With r2SCAN+rVV10, we obtain for rhombohedral ZrPt3 (space group R-3m) a ΔHf of -1.11 eV/atom. In experiments on ZrPt3 (P63/mmc), the formation enthalpy is -552 kJ/mol (298 K).
With DFT (LDA), we obtain for orthorhombic IrGaAl2 (space group Cmcm) a ΔHf of -0.54 eV/atom.
Calculations on In2AlNSb2 (space group P3m1) with PET-OMat-S (machine-learned potential) yield a ΔHf of 0.06 eV/atom.
With DFT-r2SCAN, we obtain for trigonal Lu2C (space group P-3m1) a ΔHf of -0.44 eV/atom.
Calculations on monoclinic ZnAl2B2ON4 (space group P2_1) with DFT-r2SCAN yield a ΔHf of -1.43 eV/atom.
Calculations on Ba3CuAu3 (space group Imm2) with DFT-r2SCAN yield a ΔHf of -0.63 eV/atom.
Calculations on cubic Fe2MnSi (space group Fm-3m) with DFT-r2SCAN yield a ΔHf of -0.18 eV/atom.
Calculations on cubic Pt2Sc2O7 (space group Fd-3m) with B3LYP yield a ΔHf of -2.15 eV/atom.
Calculations on tetragonal Pd5AuSb (space group P4/mmm) with DFT-PBEsol yield a ΔHf of -0.23 eV/atom.
With DFT-PBEsol, we obtain for rhombohedral Cd3Hg2Se2Te3 (space group R3m) a ΔHf of -0.33 eV/atom.
Calculations on triclinic AgBiP2S6 (space group P-1) with DFT-PBEsol yield a ΔHf of -0.29 eV/atom.
With DFT-r2SCAN, we obtain for La2YZn2Ga2 (space group R-3m) a ΔHf of -0.50 eV/atom.
With DFT-r2SCAN, we obtain for Ti2VC3 (space group P-3m1) a ΔHf of -0.84 eV/atom.
With DFT-r2SCAN, we obtain for rhombohedral NaCuAl4As2 (space group R-3m) a ΔHf of -0.44 eV/atom.
Calculations on monoclinic RbCoTiSe3 (space group P2_1/m) with DFT-r2SCAN yield a ΔHf of -1.11 eV/atom.
Calculations on triclinic Ca4Nb2O9 (space group P-1) with DFT-r2SCAN yield a ΔHf of -3.22 eV/atom.
With r2SCAN+rVV10, we obtain for monoclinic Cs2HfCl8 (space group C2/m) a ΔHf of -1.96 eV/atom.
With DFT-r2SCAN, we obtain for cubic Cu3Ge (copper germanide) (space group Fm-3m) a ΔHf of 0.07 eV/atom.
With DFT-r2SCAN, we obtain for orthorhombic ScCr2B4 (space group Immm) a ΔHf of -0.56 eV/atom.
Calculations on tetragonal CaAu2GaAl (space group I-4m2) with DFT-r2SCAN yield a ΔHf of -0.63 eV/atom.
Calculations on Sc5CSe2 (space group Pbam) with DFT-r2SCAN yield a ΔHf of -1.10 eV/atom.
Calculations on orthorhombic SrTa2Sb2O9 (space group Fmm2) with DFT-r2SCAN yield a ΔHf of -2.59 eV/atom.
Calculations on monoclinic Rb2Sr2US6 (space group C2/m) with r2SCAN+rVV10 yield a ΔHf of -1.83 eV/atom.
With DFT-r2SCAN, we obtain for LiHg2InSe2S2 (space group C2) (1 + 1 superlattice) a ΔHf of -0.65 eV/atom.
Calculations on Be2Cd3Se4Te (space group Imm2) with mBEEF (remark: doubtful: it includes the strain energy of another functional's geometry) yield a ΔHf of -0.62 eV/atom.
Calculations on cubic Ba3GeO (space group Pm-3m) with DFT-r2SCAN yield a ΔHf of -1.50 eV/atom.
Calculations on tetragonal Ag3Au12Sb (space group P4/mmm) with DFT-r2SCAN yield a ΔHf of -0.01 eV/atom.
With rev-vdW-DF2, we obtain for monoclinic ZrTaSe4 (space group C2/m) a ΔHf of -1.06 eV/atom.
Calculations on orthorhombic Mo2Co5Rh (space group Amm2) with DFT-r2SCAN yield a ΔHf of 0.06 eV/atom.
With DFT-r2SCAN, we obtain for tetragonal Zr4Ni3Al16 (space group P4/mmm) a ΔHf of -0.48 eV/atom.
Calculations on rhombohedral Ag2ScInBr6 (space group R3) with PET-MAD-S 1.6 (machine-learned potential) yield a ΔHf of -1.20 eV/atom.
Calculations on enargite Cu3AsS4 with vdW-DF3-opt2 (remark: doubtful: it includes the strain energy of another functional's geometry) yield a ΔHf of -0.28 eV/atom. As measured, it has a formation enthalpy of -172.2 kJ/mol, or -0.2231 eV/atom (powder, 298 K, EMF).